DFT results

## CuCoV₄O₁₂ (P1, no. 1)
r²SCAN+U results
isochoric specific heat at 298 K: 0.634 J/(g K)

## TiPd₆Hg (P4/mmm, no. 123)
r2SCAN results
absorption of a small sphere in water (400 to 700 nm): 10 μm²/μm³
absorption of a small sphere in water (700 to 1350 nm): 3.5 μm²/μm³

## La6CoIr2Au (R3)
r2SCAN results
interband ε2 (3 eV): 13
interband ε2 (5 eV): 6.4

## Mg₂FeO₃ (P1̄, no. 2)
r²SCAN+U results
distance to the next valence band of its spin: 1.04 eV

## KRb₂Sc₃Te₆ (Cm, no. 8)
PET-OMat-S (machine-learned potential) results
bulk modulus: 29 GPa

## SrMnRuAs₂ (I4̄m2, no. 119), (101) surface, Sr termination above Ru
r2SCAN results
work function: 2.4 eV

## KYSe₂ (R3̄m, no. 166)
r²SCAN+rVV10 results
calculated least direct gap: 3.10 eV

## SrTa2Ir2 (I4/mmm)
r2SCAN results
quadrupole coupling size (Ta): 1966 MHz
highest NQR line (Ta): 421 MHz

## NiAs-type MgSe (P6₃/mmc, no. 194), electrons in the conduction band
HSE06 + SOC results
Seebeck coefficient at 300 K (doping 1e+18 per cm³): -434 μV/K
Seebeck coefficient at 300 K (doping 1e+19 per cm³): -242 μV/K
Seebeck coefficient at 300 K (doping 1e+20 per cm³): -86 μV/K
Seebeck coefficient at 300 K (doping 1e+21 per cm³): -43 μV/K

## lanarkite-type Pb₂MoO₅
r2SCAN results
volume: 17 Å³/atom
measured: volume = 17.19 Å³/atom (293 K, diffraction)

## NaAgPuBr₆ (P3̄1c, no. 163)
r²SCAN+U results
mean Bader charge (Na): 0.87 e
mean Bader charge (Ag): 0.60 e
mean Bader charge (Pu): 2.09 e
mean Bader charge (Br): -0.59 e

## MnBeB₃ (P2₁/m, no. 11), (111̄) surface, no spin
r2SCAN results
surface energy: 2.3 J/m2